Static dielectric constant: theory against experiment

trirutile-type MgTa2O6. Calculations give 30.6 with PBE0, 35.4 with GGA-PBE and 29.8 with DFT-LDA. Measurements give 30.5 (powder, microwave dielectric measurement).

MgTi2O5 (Cmcm). Calculations give 10.51 with GGA-PBEsol. Measurements give 17.4 (powder, microwave dielectric measurement) and 16 (pseudobrookite type, ceramic, 293 K, at 1 MHz).

wurtzite AlN (P63mc). Calculations give 8.468 with DFT-LDA, 8.1 with HSE and 8.176 with r²SCAN. Experiment gives 8.5 (wurtzite, approximate), 9.14 (wurtzite, average) and 8.7 (at 10 GHz).

talc-1A (Mg3Si4O10(OH)2). Calculations give 5.29 with r2SCAN and r2SCAN+rVV10. In the lab it is 5.3 (powder, immersion method), 5 (talc, microwave or radio frequency), 9.41 (talc, natural mineral) and 8.9 (talc, single crystal, 298 K, along optic axis).

α-Al2O3. Calculations give 9.717 with DFT-LDA, 10.19 with GGA-PBEsol and 10 with HSE. In the lab it is 9 (corundum, 298 K, at 60 Hz) and 9.5 (α).

Ba3MgNb2O9 (P-3m1). Calculations give 54.5 with GGA-PBE, 41.8 with HSE and 41 with GGA-PBEsol. Experiment gives 32 (microwave measurement).

LiI (Fm-3m). Calculations give 13.71 with GGA-PBEsol, 22.4 with HSE and 13.12 with DFT-LDA. Measurements give 16.85 and 16.904 (300 K).

Mg4Nb2O9 (P-3c1). Calculations give 13.2 with DFT-LDA, 14.8 with GGA-PBE and 13.4 with HSE. Measurements give 11 (ceramic, at microwave frequency).

ZrTe3O8 (Ia-3). Calculations give 69.7 with DFT-LDA. Measurements give 67.5 (ceramic, at 4 GHz) and 68 (ceramic, microwave, about 4 GHz, 4% porosity).

rhombohedral SbI3 (R-3). Calculations give 16.7 with r2SCAN and r2SCAN+rVV10, 16.7 with r2SCAN+rVV10 and 16.1 with PBE+D3(BJ). Measurements give 9.1 (at 3.75e8 Hz).

alpha-SbO2. Calculations give 18.3 with r²SCAN. In the lab it is 10.1 (at about 2 MHz).

Li(H2SeO3)(HSeO3) (Pc). Calculations give 7.1 with r²SCAN. In the lab it is 46 (298 K, component 33), 29 (298 K, at 10 kHz) and 12.9 (298 K, component eps22).

monoclinic Ag3VO4. Calculations give 10 with HSE and 10.4 with r²SCAN. Measurements give 13 (polycrystal, 92% dense, 298 K, AC impedance spectroscopy).

Bi2CuO4 (P4/ncc). Calculations give 22.4 with PBEsol+U. Experiment gives 18 (single crystal, in the basal plane, parallel-plate capacitance) and 30 (single crystal, along c, parallel-plate capacitance).

CdCl2-type NiI2 (R-3m). Calculations give 6.23 with PBE0, 20.3 with GGA-PBEsol and 8.84 with GGA-PBE. In the lab it is 6.2 (along c, infrared reflectivity) and 8 (in the basal plane, infrared reflectivity).